DFT results

Compound  Space group  Case  Functional  Remark  Result  experiment
Cu₄La₂MgZn₃  #115  -  r²SCAN  -  orbital-resolved DOS at EF for La 5d (eV⁻¹ per La atom) 1.50; orbital-resolved DOS at EF for La 4f (eV⁻¹ per La atom) 0.14; orbital-resolved DOS at EF for Cu 3d (eV⁻¹ per Cu atom) 0.097; orbital-resolved DOS at EF for Zn 3d (eV⁻¹ per Zn atom) 0.010  -
Ba₂BiSbZn  #36  conduction electrons  r2SCAN with spin–orbit coupling  The undoped crystal's own electrons and holes change the coefficient by 10 μV/K or more up to 10¹⁹ per cm³ at 600 K and up to 10¹⁹ at 900 K, and the second set's often at heavier doping and lower temperature too. Those values hang on the gap, and on giving electrons and holes the same relaxation time. r2SCAN usually makes a gap too narrow. HSE06 gives these bands a gap of 0.25 eV  thermoelectric power (TEP) at 600 K with doping of 1e+18 per cubic centimetre -89 uV/K; thermoelectric power (TEP) at 600 K with doping of 1e+19 per cubic centimetre -181 uV/K; thermoelectric power (TEP) at 600 K with doping of 1e+20 per cubic centimetre -123 uV/K  -
Ba₂SbSe₅Zn  #36  -  r2SCAN+rVV10  -  Bader partial charge averaged over Ba sites 1.44 e; Bader partial charge averaged over Zn sites 0.78 e; Bader partial charge averaged over Sb sites 1.12 e; Bader partial charge averaged over Se sites -0.96 e  -
Cs4Ni3F10  Cmce  at 300 K  r2SCAN+U  -  frequency at which the normalised accumulated lattice thermal conductivity for 100 nm crystallites reaches 50% 37 cm⁻¹; frequency at which the normalised accumulated lattice thermal conductivity for 100 nm crystallites reaches 90% 209 cm⁻¹  -
rhombohedral aluminum fluoride  -  -  r²SCAN  -  occupation n_3p per Al atom 0.5; VBM-referenced center of mass of the occupied Al 3p partial DOS -3.50 eV; occupation n_2p per F atom 5.7; VBM-referenced center of mass of the occupied F 2p partial DOS -1.88 eV  -
SnZrS2Se2  -  sheet  LDA  doubtful  workfunction 6.15 eV  -
KLaO₆Ti₂  #44  -  r²SCAN  -  enthalpy of formation -3.36 eV atom⁻¹  -
BeTe (001) contacted by MoAl₅  -  -  r2SCAN with HSE06 band edges  this method failed its lab check  n-type barrier height 1.50 eV; p-type barrier height 0.91 eV  -
Sc4ZrCo  C2/m  -  r2SCAN with spin–orbit coupling  -  Zr orbital magnetic moment (spin quantization axis along b) -0.009 μ_B; Co orbital magnetic moment (spin quantization axis along b) 0.040 μ_B  -
YZr3N4  Cmmm  -  r²SCAN  -  yttrium electric field gradient (Vzz) 1.36 ×10²¹ V/m²; asymmetry parameter η of the Y EFG tensor 0.50  -
IrLaO₆Rh  #163  -  r²SCAN  -  highest phonon frequency ω_max 690 cm⁻¹; arithmetic mean of the phonon frequencies 349 cm⁻¹; ΘD from the first moment of the phonon DOS 670 K; widest gap in the phonon density of states 76 cm⁻¹; E_ZPE 64.9 meV atom⁻¹; constant-volume specific heat (Cv, 298 K) 0.325 J g⁻¹ K⁻¹  -
GaSnSbO6  P-31c  holes  r2SCAN with spin–orbit coupling  The holes are so heavy that they may hop rather than move in bands, which the calculation assumes  thermoelectric power (TEP) at 600 K with doping of 1e+18 per cubic centimetre 924 uV/K; thermoelectric power (TEP) at 600 K with doping of 1e+19 per cubic centimetre 725 uV/K; thermoelectric power (TEP) at 600 K with doping of 1e+20 per cubic centimetre 527 uV/K; thermoelectric power (TEP) at 600 K with doping of 1e+21 per cubic centimetre 328 uV/K  -
CdCu₂GeS₂Se₂  #5  for T = 300 K  r²SCAN  -  lattice thermal conductivity κL in the a direction 3.6 W/mK; lattice thermal conductivity κl in the b direction 3.6 W/mK; κph ∥ c 3.9 W/mK  -
BaRhSiN  P4/nmm  -  r²SCAN  -  silicon electric field gradient (Vzz) -5.12 ×10²¹ V/m²; asymmetry parameter η of the Si EFG tensor 0.00; nitrogen electric field gradient (Vzz) 0.11 ×10²¹ V/m²; asymmetry parameter η of the N EFG tensor 0.00; unsigned quadrupole coupling constant (QCC) of N 0.054 MHz; highest zero-field quadrupole resonance frequency of the N nuclei 0.041 MHz  -
Cs₂H₂Po  #15  -  r2SCAN+rVV10 shifted to the HSE06 gap  -  n (λ = 589 nm, E at 23° to c) 2.11; refractive index nb at 589 nm 2.14; n(589 nm) at 44° from the a axis 2.15  -
TeSe2  R-3m  -  r2SCAN+rVV10  -  electron effective mass m* 0.11 m_e  -
IrGaB  Cmcm  -  r²SCAN  -  ratio of absorption cross-section to particle volume for a small sphere suspended in water at wavelengths of 400 to 700 nm 10 μm²/μm³; ratio of absorption cross-section to particle volume for a small sphere suspended in water at wavelengths of 700 to 1350 nm 6.0 μm²/μm³  -
hexagonal tungsten trioxide  #191  -1% isotropic strain within the (112̄0) plane  HSE  -  average volume per atom 14.6 Å³/atom  unstrained WO3 (P6/mmm): volume 14.99 Å³/atom (diffraction)
MnO₈Se₂Zn  #119  -  r2SCAN+U  -  critical temperature for antiferromagnetic order 11 K; magnetic transition temperature (MFA) 24 K; asymptotic Curie temperature -32 K  -
CsPSn  #160  -  MACE-MPA-0 (machine-learned potential)  -  lowest q = 0 optical phonon frequency ν_opt (minus sign if imaginary) 62.75 cm⁻¹  -
BaYCrO4  Pnma  -  r2SCAN+U  -  E_above_hull 0.0 meV atom⁻¹; density ρ 6.01 g/cc  -
CdGeTe₄Tl₂  #121  -  HSE06 with spin–orbit coupling  -  S (undoped, τ ∝ 1/DOS, 300 K) 49 uV/K; S (undoped, τ ∝ 1/DOS, 600 K) 125 uV/K; S (undoped, τ ∝ 1/DOS, 900 K) 101 uV/K  -
Pd8Te  I4/mmm  -  r²SCAN  -  occupation n_4d per Pd atom 9.3; palladium 4d band centre (filled states only, Fermi level at zero) -2.51 eV; occupation n_5s per Te atom 1.7; tellurium 5s band centre (filled states only, Fermi level at zero) -12.46 eV; occupation n_5p per Te atom 3.7; tellurium 5p band centre (filled states only, Fermi level at zero) -5.58 eV  -
Ru6Co4CuNi  P3m1  2 + 2 superlattice  MACE-MPA-0 (machine-learned potential)  -  enthalpy of formation 0.13 eV atom⁻¹  -
Ir₃Ti₄  #176  (0001)-oriented surface, t_film = 11.0 Å  HSE  -  density of states N(E) averaged over approximately EF ± 0.2 eV 0.544 states/eV per atom  -
Ag₂Cl₅FTc  #107  -  SevenNet-0 (machine-learned potential)  doubtful: it relaxed to a cell whose proportions differ from the given one's by over 8%  lowest q = 0 optical phonon frequency ν_opt (minus sign if imaginary) -70.74 cm⁻¹  -
As₄GeTe₇  #164  -  r2SCAN+rVV10  -  B 32 GPa  -
Fe₂Pd₉Zr  #123  -  PBEsol+SOC  -  density of states N(E) averaged over approximately EF ± 0.4 eV 0.867 states/eV per atom; largest local spin magnetic moment μ_spin 3.299 μ_B; largest single-atom μ_orb (magnitude) 0.076 μ_B  -
Fe2PdAu  P4/mmm  -  r²SCAN  -  iron electric field gradient (Vzz) 5.50 ×10²¹ V/m²; asymmetry parameter η of the Fe EFG tensor 0.28; palladium electric field gradient (Vzz) 0.76 ×10²¹ V/m²; asymmetry parameter η of the Pd EFG tensor 0.00; unsigned quadrupole coupling constant (QCC) of Pd 12.1 MHz; highest zero-field quadrupole resonance frequency of the Pd nuclei 3.62 MHz  -
Na₂NpSe₄Sn  #10  -  r2SCAN+rVV10  -  density of states effective mass for electrons 10 m_e; effective conduction band density of states (300 K) 8.4e+20 cm^-3; splitting between the lowest CB and the next like-spin CB 0.00 eV; mh* 0.88 m_e; valence-band density-of-states effective mass 2.5 m_e; effective density of states in the valence band at 300 K 9.6e+19 cm^-3  -
As₃Ga₃In₂P₂  #44  +1% isotropic strain within the (001) plane  PET-MAD-S 1.6 (machine-learned potential)  -  lowest q = 0 optical phonon frequency ν_opt (minus sign if imaginary) 51.79 cm⁻¹  -
Na2LiVBr6  R3  -  r2SCAN+U+rVV10  -  lithium electric field gradient (Vzz) 0.00 ×10²¹ V/m²; vanadium electric field gradient (Vzz) 7.03 ×10²¹ V/m²; asymmetry parameter η of the V EFG tensor 0.00; unsigned quadrupole coupling constant (QCC) of V 8.84 MHz; highest zero-field quadrupole resonance frequency of the V nuclei 1.89 MHz  -